First-principles data

AgAu2Sc2InO6 (#12); HSEsol; formation energy: -1.96 eV per atom
ordered PdSn0.25Ge0.75 (#6); DFT (r2SCAN); formation energy: -0.42 eV per atom
HfPdPt6 (#123); DFT (r2SCAN); formation energy: -0.61 eV per atom
Ti4FeCu (#123); DFT (r2SCAN); formation energy: -0.10 eV per atom
LiAgF4 (I4/mcm); r2SCAN+rVV10; formation energy: -1.90 eV per atom
CdMg6S7 (#160); r2SCAN+rVV10+SOC (remark: doubtful: it includes the strain energy of another functional's geometry); formation energy: -1.57 eV per atom
KAg3VTe4 (#160); r2SCAN+rVV10; formation energy: -0.36 eV per atom
LaMoN3 (#161); DFT (r2SCAN); formation energy: -1.10 eV per atom
Mn2Al13 (#2); DFT (r2SCAN); formation energy: -0.06 eV per atom
Sr8Pt2Au (#12); DFT (r2SCAN); formation energy: -0.54 eV per atom
Hf2RhAu3 (P4mm); DFT (r2SCAN); formation energy: -0.71 eV per atom
Cu2SO5 (C2/m); DFT (r2SCAN); formation energy: -1.07 eV per atom [measured: formation enthalpy = -223.8 kcal/mol (single crystal, 298 K)]
D024 HfPd3 (P63/mmc); MACE-MPA-0 (a learned potential that was trained on PBE), at its own relaxed structure and not DFT's; formation energy: -0.87 eV per atom [measured: formation enthalpy = -354 kJ/mol (powder, direct synthesis calorimetry)]
MgFeSiO4 (#62); r2SCAN+U; formation energy: -2.68 eV per atom
La2Yb2Te5 (#63); r2SCAN+rVV10; formation energy: -1.82 eV per atom
Pd3Ag2Cu2 (#12); PET-OMat-S (machine-learned potential); formation energy: -0.06 eV per atom
Al2Sn3F12 (#161); DFT (r2SCAN); formation energy: -2.97 eV per atom
Na6OSI2 (#225); DFT (r2SCAN); formation energy: -1.38 eV per atom
RbLiCrO4 (#159); DFT (r2SCAN); formation energy: -2.16 eV per atom
Sr2Pt2Zn (#15); DFT (r2SCAN); formation energy: -0.84 eV per atom
KPb2I5 (#140); r2SCAN+rVV10; formation energy: -0.97 eV per atom
Mg2Bi (#139); DFT (r2SCAN); formation energy: -0.22 eV per atom
LaGa3O6 (#60); DFT (r2SCAN); formation energy: -2.48 eV per atom
In4Te2Se3 (#164); rev-vdW-DF2; formation energy: -0.39 eV per atom
CdZn2S2Se (#44); SCAN+rVV10; formation energy: -0.83 eV per atom
Sr2Sn2Se3S (#8); AM05 (remark: doubtful: it includes the strain energy of another functional's geometry); formation energy: -1.35 eV per atom
CaZnPb (P63/mmc); DFT (r2SCAN); formation energy: -0.45 eV per atom
In8Al8Se7S9 (#2); DFT (r2SCAN); formation energy: -0.88 eV per atom
CaZr2Ag2 (#139); MS1; formation energy: 0.01 eV per atom
Nb2Ru4Zn3 (P-3m1); DFT (r2SCAN); formation energy: -0.28 eV per atom
Mg3Cu3S4Te2 (#156); DFT-PBEsol; formation energy: -0.51 eV per atom
La2FePdSi4 (#38); DFT (r2SCAN); formation energy: -0.74 eV per atom